First-principles data

Q: What does r²SCAN give for MgB2C6 (F222, No. 22)?
A: The average volume per atom is 10 Å^3/atom.

Q: What does r²SCAN give for FeCo3Al2 (P4/mmm, No. 123)?
A: The average volume per atom is 11 Å^3/atom.

Q: What does HISS give for V3AlN (Cmcm)?
A: The average volume per atom is 11 Å^3/atom.

Q: What does r²SCAN give for ordered CuGa0.5Al0.5Se2 (Aem2, No. 39) ((001) biaxial strain, ε = +1.2%)?
A: The average volume per atom is 22 Å^3/atom.

Task: estimate the rev-vdW-DF2 result for ZnSnSSe (P63mc, No. 186).
Answer: average volume per atom 27 Å^3/atom

Task: estimate the r²SCAN result for CsW2O6 (R3m, No. 160) (spin-restricted).
Answer: average volume per atom 15 Å^3/atom

Q: What does LDA give for CsK2InCl4 (P2/m, No. 10)?
A: The average volume per atom is 31 Å^3/atom.

Q: What does rVV10 give for C6H14Cl2N2O2Zn (P-1, No. 2) (at 3 gigapascals)?
A: The average volume per atom is 9 Å^3/atom.
When C6H14Cl2N2O2Zn (P-1) at ambient pressure is measured, the volume is 11.14 Å³/atom (150 K, diffraction).

Task: estimate the r²SCAN result for GdBiS3 (R3c).
Answer: average volume per atom 27 Å^3/atom

Task: estimate the PBE0 result for Rh2VSn (I4/mmm).
Answer: average volume per atom 15 Å^3/atom
In experiments on Rh2VSn (I4/mmm), the volume is 15.04 Å³/atom (diffraction).

Task: estimate the r²SCAN result for Na3OBr (Pm-3m).
Answer: average volume per atom 19 Å^3/atom

Task: estimate the LDA result for MoTe2 (P-6m2) (+1% biaxial strain in the (0001) plane).
Answer: average volume per atom 27 Å^3/atom
Experiment gives unstrained MoTe2 (P63/mmc) a volume of 24.96 Å³/atom (diffraction).

Q: What does PBEsol give for Au2HgSnTe4 (I-42m, No. 121)?
A: The average volume per atom is 33 Å^3/atom.

Q: What does r2SCAN+rVV10 give for RhBi3 (Pnma)?
A: The average volume per atom is 27 Å^3/atom.

Task: estimate the r2SCAN+SOC result for Ga4P3N (Pm-3m, No. 221).
Answer: average volume per atom 15 Å^3/atom

Task: estimate the PBEsol+D3(BJ) result for ordered In0.6Ga0.4P0.6As0.4 (Imm2, No. 44).
Answer: average volume per atom 24 Å^3/atom

Task: estimate the PBEsol result for Ru2CoNiAl4 (P4mm, No. 99).
Answer: average volume per atom 12 Å^3/atom

Q: What does r²SCAN give for Ti12Sb3Te (Pmmm, No. 47)?
A: The average volume per atom is 18 Å^3/atom.

Task: estimate the revPBE+D3 result for B2 ScAl (Pm-3m).
Answer: average volume per atom 18 Å^3/atom

Q: What does r²SCAN give for MnGa2PoO8 (Cmmm, No. 65)?
A: The average volume per atom is 11 Å^3/atom.

Task: estimate the LDA result for chalcopyrite-type zinc germanium diphosphide.
Answer: average volume per atom 19 Å^3/atom
Measurements on it find a volume of 20.05 Å³/atom (diffraction).

Q: What does r2SCAN+SOC give for TiZr4 (R-3m)?
A: The average volume per atom is 22 Å^3/atom.

Task: estimate the r²SCAN result for YRuCu (Imma) (+2% biaxial strain in the (001) plane).
Answer: average volume per atom 17 Å^3/atom

Task: estimate the r²SCAN result for Zr3NiN (Cmcm).
Answer: average volume per atom 16 Å^3/atom